{"compound": "Ca₂Mg₅Pd₃", "space_group": "No. 127", "method": "r2SCAN meta-GGA", "density [g/cm³]": 4.08, "E_compound − E_competing phases [meV/atom]": 98, "cohesive energy E_c [eV per atom]": 2.93, "density of states at the Fermi level [per eV per atom]": 0.49}
{"compound": "TaTiC₂", "space_group": "No. 123", "system": "1 + 1 superlattice", "method": "r2SCAN meta-GGA", "V/N [Å^3/atom]": 10.7}
{"compound": "400 °C-annealed InAs with a GaAs content of 47% and beryllium doping of 10^18.8 cm⁻³ (growth conditions: 900 °C, anion share 0.55, 10^−1 bar hydrogen)", "method": "Our DFT code (r²SCAN)", "log10 hole carrier concentration (cm-3)": 18.80, "log10 of the number of compensating elementary charges per cm³": 13.87, "log10 of the solubility limit in cm⁻³": 20.40, "supersaturation Δμ [eV]": -0.704}
{"compound": "zinc-blende AlAs", "space_group": "F-43m", "system": "-1% uniaxial strain along [111]", "method": "DFT (PBEsol)", "lowest zone-centre optic mode frequency (negative when imaginary) [cm⁻¹]": 355.0, "directionally averaged lattice thermal conductivity κ_L at 300 K [W/m-K]": 74.31, "phonon thermal conductivity κ_ph in the plane normal to c at 300 K [W/m-K]": 75.06, "c-axis lattice thermal conductivity at 300 K [W/m-K]": 72.81, "average lattice thermal conductivity of the isotopically pure crystal at 300 K [W/m-K]": 74.31, "measured": "unstrained AlAs (F-43m): thermal conductivity = 0.91 W/(cm K), or 91 W/(m K), thermal conductivity = 84 W/(m K) (bulk, approximate value); unstrained AlAs (zincblende, F-43m): thermal conductivity = 0.91 W/(cm K) (300 K)"}
{"compound": "barium aluminum tantalate", "space_group": "No. 225", "method": "DFT-LDA", "V/N [Å^3/atom]": 12.3}
{"compound": "Cs3CrO4F", "space_group": "I4/mcm", "system": "compare: mixture", "method": "DFT (PBEsol)", "PBEsol band gap [eV]": 3.02}
{"compound": "In₂GaAlP₄", "space_group": "No. 121", "method": "r2SCAN meta-GGA", "static k value": 11.5}
{"compound": "Ti₂RuAl", "space_group": "No. 123", "method": "DFT (PBEsol)", "lowest zone-centre optic mode frequency (negative when imaginary) [cm⁻¹]": 172.2, "phonon-limited in-plane resistivity ρ_ab at 300 K [micro-ohm cm]": 54.01, "300 K lattice-scattering resistivity along c [micro-ohm cm]": 94.28, "electron mean free path at 300 K [nm]": 2.088}
{"compound": "Li₂CoW₂O₈", "space_group": "No. 2", "method": "r²SCAN+U", "theoretical smallest direct band-gap energy E_g,dir [eV]": 3.29, "measured": "optical gap = 2.69 eV (powder, UV-visible spectroscopy)"}
{"compound": "CsCl-type LuAu", "method": "r²SCAN+SOC", "density of states N(E) averaged over approximately E_F ± 0.2 eV [states/eV per atom]": 0.458, "avg. Fermi velocity v_F [10⁵ m/s]": 7.382}
{"compound": "Ta₂Nb₃B₄N₃", "space_group": "No. 187", "method": "r2SCAN meta-GGA", "density [g/cm³]": 10.07, "E_compound − E_competing phases [meV/atom]": 118, "cohesive energy E_c [eV per atom]": 7.19, "density of states at the Fermi level [per eV per atom]": 0.30}
{"compound": "Ba₂CrOsO₆", "space_group": "No. 225", "method": "r²SCAN+U", "theoretical band-gap energy [eV]": 1.11}
{"compound": "Ge9Si7", "space_group": "Pm", "system": "-1.2% biaxial strain in the (100) plane", "method": "DFT (PBEsol)", "longest Si bond length in the first coordination shell [Å]": 2.402, "ε_⊥ (normal to the (100) plane) [%]": 0.633}
{"compound": "MnGe₂", "space_group": "No. 140", "method": "r2SCAN meta-GGA", "largest site-resolved magnetic moment [μB]": 2.69, "saturation magnetisation μ_0M_s [T]": 0.00, "absolute value of the spin polarization at E_F [%]": 0.0, "energy gain of the FM state over the most stable alternative spin configuration [meV per magnetic atom]": -17.7}
{"compound": "Hf₅Nb₂Te₄", "space_group": "No. 107", "method": "r²SCAN+rVV10", "E_f [eV per atom]": -0.61}
{"compound": "Hf3N4", "space_group": "C2/m", "method": "DFT-LDA", "TD-DFT optical penetration depth δ_p at λ = 30.4 nm [nm]": 8.8, "TD-DFT optical penetration depth δ_p at λ = 58.4 nm [nm]": 9.6, "TD-DFT reflectivity R at λ = 30.4 nm [%]": 1.85, "TD-DFT reflectivity R at λ = 58.4 nm [%]": 11.1}
{"compound": "O3-sodium cobalt oxide", "system": "at 10 GPa", "method": "DFT (PBEsol)", "lattice parameter a [Å]": 2.846, "c-axis length [Å]": 14.96, "density [g/cm³]": 5.406, "average distance from each atom to its closest neighbor [Å]": 1.989, "smallest first-neighbour distance of cobalt [Å]": 1.903, "longest Co bond length in the first coordination shell [Å]": 1.903, "measured": "NaCoO2 (O3-type layered, R-3m) at ambient pressure: a = 2.886, c = 15.587 Å (300 K, hexagonal setting, synchrotron powder XRD)"}
{"compound": "L1_2-Pd₃Sn (Sn richness = 0)", "method": "VASP (PBEsol)", "percentage of dominant facets [%]": 61.9}
{"compound": "YTa₂Os₃", "space_group": "No. 123", "method": "r2SCAN meta-GGA", "density [g/cm³]": 16.31, "E_compound − E_competing phases [meV/atom]": 36, "cohesive energy E_c [eV per atom]": 7.74, "density of states at the Fermi level [per eV per atom]": 0.55}
{"compound": "Cu₂BeO₃", "space_group": "No. 115", "method": "r2SCAN meta-GGA", "magnetization M [μ_B/atom]": 0.00}
{"compound": "TiRu₂Al", "space_group": "No. 123", "method": "SevenNet-0 (machine-learned potential)", "E_f [eV per atom]": -0.82}
{"compound": "MnCoSi", "space_group": "P-62m", "method": "r2SCAN meta-GGA", "density [g/cm³]": 6.56, "cohesive energy E_c [eV per atom]": 4.65, "density of states at the Fermi level [per eV per atom]": 0.484}
{"compound": "Ho2Cu2GaSi", "space_group": "P3m1", "method": "r2SCAN meta-GGA", "E_f [eV per atom]": -0.64}
{"compound": "Nb₂Si₂C₃", "space_group": "No. 139", "method": "SevenNet-0 (machine-learned potential)", "lowest zone-centre optic mode frequency (negative when imaginary) [cm⁻¹]": -405.0}
{"compound": "Cs5AuSn4", "space_group": "I-4", "method": "r2SCAN meta-GGA", "density [g/cm³]": 4.49, "E_compound − E_competing phases [meV/atom]": 37, "cohesive energy E_c [eV per atom]": 2.34}
{"compound": "ThNiP", "space_group": "No. 198", "method": "r2SCAN meta-GGA", "magnetization M [μ_B/atom]": 0.00}
{"compound": "NbVC", "space_group": "No. 156", "method": "DFT (PBEsol)", "density [g/cm³]": 7.043, "average distance from each atom to its closest neighbor [Å]": 2.076, "lattice parameter a [Å]": 2.999, "c-axis length [Å]": 4.719, "average of the 3 shortest interatomic distances from the Nb site [Å]": 2.168}
{"compound": "VMoCr₂Ge", "space_group": "No. 160", "method": "r2SCAN meta-GGA", "magnetization M [μ_B/atom]": 0.00}
{"compound": "CdI2-type nickel dioxide", "system": "free-standing 2D crystal, 2 layers", "method": "PET-OMat-S+D3(BJ) (machine-learned potential)", "cleaving energy [J/m2]": 0.46}
{"compound": "SmTeI", "space_group": "No. 59", "method": "DFT (PBE)", "remark": "4f moments left out", "magnetization M [μ_B/atom]": 0.00}
{"compound": "Fe3Pt", "space_group": "P4/mbm", "system": "double counting: fixed, kelvin: 600", "method": "PBEsol+DMFT at 600 K with a fixed double counting, paramagnetic", "DMFT spectral gap in the paramagnetic state [eV]": 0.0, "maximum persistent local moment μ_loc (one Cartesian component, paramagnetic DMFT) [μB]": 2.3, "largest DMFT instantaneous local moment m_inst along the spin quantisation axis [μB]": 2.66}
{"compound": "CsSn₂Cl₅", "space_group": "No. 140", "method": "r²SCAN+rVV10", "theoretical E_P at the smallest direct gap [eV]": 3.02}